| Crystal | Space group | Case | Functional | Remark | Result | experimental value |
|---|---|---|---|---|---|---|
| intermetallic ScAuSn | P6₃mc | - | DFT (r2SCAN) | - | colour parameter L* 79; CIE a* -3; b* 2; colour coordinate C* (CIELAB) 4 | - |
| silver gold fluoride (AgAuF₃) | Pmmn | - | DFT (r2SCAN) | - | hull distance 122 meV atom⁻¹; crystal binding energy relative to isolated atoms 2.85 eV per atom; D_calc 8.06 g/cc; formation enthalpy with spin-orbit coupling -1.071 eV per atom | - |
| glassy Ga₂O₃ | - | Sb at the Ga position | hybrid DFT (HSE06) | this method failed its lab check; a learned potential made the glass | std. dev. of the +2/+1 charge transition level (above VBM, over sites) 0.28 eV; std. dev. of the +1/0 charge transition level (above VBM, over sites) 0.19 eV; std. dev. of the +2/0 charge transition level (above VBM, over sites) 0.09 eV | - |
| intermetallic Au₅Ag | - | slab cut parallel to the (10-10) plane, approximately 9 Å in thickness, {11-20}-oriented in the parent hexagonal frame, copper in place of the outermost gold | optPBE-vdW | - | vacuum work function 4.68 eV | - |
| S₆Sb₃V | P2₁/m | - | r²SCAN+rVV10 | - | volume per atom 23.4 Å^3/atom | - |
| CsGeLuS₃ | P2₁/m | - | r²SCAN+rVV10 | - | conduction-band density-of-states effective mass 2.1 mₑ; N_c at 300 K 7.4e+19 cm^-3; energy separation to the next conduction band 0.86 eV; effective mass of a hole (m*_h) 0.97 mₑ; DOS effective mass m*_DOS (holes) 3.0 mₑ; effective DOS N_v (T = 300 K) 1.3e+20 cm^-3 | - |
| Cu3Au-type CrPt₃ | - | under biaxial strain of +2.25% in the (110) plane | r²SCAN+SOC | - | density of states N(E) averaged over approximately E_F ± 0.2 eV 1.232 states/eV per atom; highest spin moment of any atom 3.287 μ_B; largest absolute orbital contribution to an atom's magnetic moment 0.150 μ_B | unstrained CrPt3 (Pm-3m): ordered moment 2.88 μB (for Cr, polarized neutron diffraction) |
| Ti2VC3 | Immm | - | DFT (r2SCAN) | - | G 210 GPa; modulus of elasticity 505 GPa; Poisson coefficient 0.20; D_calc 5.22 g/cc; B 282 GPa; universal anisotropy index A^U 0.01 | - |
| ordered Mg₀.₅Zn₀.₅Te | I-42d | vanadium at the Mg position, growth conditions most conducive to defect formation | r²SCAN+rVV10 with HSE06 band edges | - | defect formation enthalpy with the Fermi energy at midgap 1.10 eV | - |
| AgPu4O12 | P-1 | - | r²SCAN+U | - | total magnetic moment per atom 0.65 μB/atom | - |
| V7Ru | Im-3m | neutral V vacancy (next to 8 V), 32-atom cell | DFT (r2SCAN) | - | average outward breathing displacement of the defect's nearest neighbours -0.095 Å; largest displacement magnitude among host-lattice atoms 0.095 Å | - |
| strontium rhodium phosphide (SrRh₅P₂) | Immm | - | DFT (r2SCAN) | - | D_calc 8.74 g/cc; E_hull (compound itself excluded from the hull) -6 meV atom⁻¹; crystal binding energy relative to isolated atoms 5.24 eV per atom; DOS at E_F 0.42 per eV per atom | - |
| MgO₄Se | Pnma | S at the O position, Wyckoff position 4c at (0.12, 0.25, 0.79), chemical potentials set by the host's decomposition phases | r²SCAN with HSE06 band edges | further charges may be stable | defect formation enthalpy with the Fermi energy at midgap 7.25 eV | - |
| ordered W₀.₇₅Mo₀.₂₅Se₀.₅S₁.₅ | P3m1 | 600 K | r²SCAN+rVV10 | - | median mean free path (MFP) of heat-conducting phonons 140 nm; median group speed of heat-conducting phonon modes 2.9 km/s; thermal-conductivity-weighted median phonon lifetime 29 ps | - |
| Ga4AlBN6 | R3 | -1% uniaxial strain along [0001] | DFT (r2SCAN) | - | E_strain 1.229 meV atom⁻¹; applied uniaxial stress (σ > 0 for tension) -3.860 GPa | - |
| intermetallic Ba₃Ca₂Ag₂ | C2/m | - | DFT (r2SCAN) | - | Ba 5d PDOS at E_F (states/eV/Ba atom) 1.26; Ca 3d PDOS at E_F (states/eV/Ca atom) 0.54; Ag 4d PDOS at E_F (states/eV/Ag atom) 0.028 | - |
| Ge₂Pb₃Se₂Te₃ | Imm2 | keeping the Pb₃Sn₂Se₂Te₃ lattice | DFT-PBEsol | - | frequency of the lowest Γ-point optical mode (negative values denote imaginary frequencies) -109.5 cm-1 | - |
| ilmenite-type GeMgO₃ | - | - | r²SCANh | - | static k value 10.0 | GeMgO3 (Pbca): static permittivity 6.8 (polycrystal, microwave dielectric measurement) |
| C20H10F2N2O2 | P-1 | Cl on F's site, in equilibrium with the phases into which the crystal would decompose | r²SCAN+rVV10 with HSE06 band edges | - | defect formation enthalpy with the Fermi energy at midgap 0.25 eV | - |
| AcO₆ScSe | P312 | - | HSE06+BSE | - | lowest direct exciton binding energy 0.767 eV; 589 nm refractive index with excitonic contributions included 2.014 | - |
| Ba2Pd2Ga | R-3m | - | r²SCAN+rVV10 | - | ω_p 3.80 eV; rms Fermi velocity ⟨v_F²⟩^(1/2) 5.60 ×10⁵ m/s; bulk resistivity × electron mean free path 21.0 ×10⁻¹⁶ Ω m²; ω_p,min 1.90 eV; ħω_p (max) 4.46 eV; ρλ product along the best axis 16.0 ×10⁻¹⁶ Ω m² | - |
| Sr2Ni4Sb3As | P-4m2 | - | hybrid DFT (HSE06) | - | calculated band gap E_g 0.00 eV | - |
| strontium copper indium sulfide (SrCuInS₃) | P2₁/m | negative charge carriers (e⁻) | HSE06+SOC | - | maximum S²σ/τ at 300 K 5.5 ×10¹⁰ W/(m K² s); maximum S²σ/τ at 600 K 17 ×10¹⁰ W/(m K² s); maximum S²σ/τ at 900 K 28 ×10¹⁰ W/(m K² s) | - |
| cesium lithium vanadium oxide (CsLi₂VO₄) | I-42m | - | HSE12+SOC | - | calculated band gap E_g 5.30 eV | - |